DFT results

Compound  Symmetry  Case  Theory  Result  lab value
Ca₂RuO₄  Cmce, No. 64  under 4 GPa  PBEsol+DMFT  electronic heat capacity coefficient γ 46.970 mJ/(mol K²)  -
V₃AuN  P4/mmm, No. 123  fixed Mn₃AuN cell  PBEsol+DMFT  electronic heat capacity coefficient γ 20.720 mJ/(mol K²)  -
YAlO3  Pnma  -  a learned potential, quasi-harmonic to first order, at constant pressure, without any electrons' part, on a structure that the potential relaxed and DFT didn't  heat capacity at constant pressure at 300 K by a learned potential 90.5 J/(mol K)  heat capacity 91.3 J/(mol K) (298 K, quoted from Aggarwal et al.)
SrZnNiO₃  Pmmm, No. 47  -  PET-OMat, harmonic, on a structure that the potential relaxed and DFT didn't  ratio of the lowest phonon gap's upper edge to its lower (1 if there is no gap) by a learned potential 1; zero-point energy by a learned potential 48.2 meV per atom; vibrational entropy at 298 K by a learned potential 150.0 J/(mol K)  -
Ga₄PAs₂Sb  R3m, No. 160  -  PET-OMAD-S (machine-learned potential)  entropy at 298.15 K 265.92 J/(mol K)  -
Ca3GdAgPd11O16  Cm  -  r2SCAN, harmonic  ratio of the lowest phonon gap's upper edge to its lower (1 if there is no gap) by r2SCAN 1.08; zero-point energy by r2SCAN 57.9 meV per atom; vibrational entropy at 298 K by r2SCAN 704 J/(mol K)  -
VSb3Se8  R-3m  -  r2SCAN+rVV10  isochoric heat capacity (50 K) 109 J/(mol K); isochoric heat capacity (100 K) 214 J/(mol K); isochoric heat capacity (200 K) 272 J/(mol K); isochoric heat capacity (298 K) 287 J/(mol K); isochoric heat capacity (600 K) 296 J/(mol K); isochoric heat capacity (1000 K) 298 J/(mol K)  -
ZrNbO₄  I4₁md, No. 109  -  r2SCAN  energy above hull 95 meV/atom; cohesive energy 7.09 eV/atom; states at Fermi level 0.35 per eV per atom; unenhanced Sommerfeld coefficient 4.98 mJ/(mol K²); density 5.54 g/cm³  -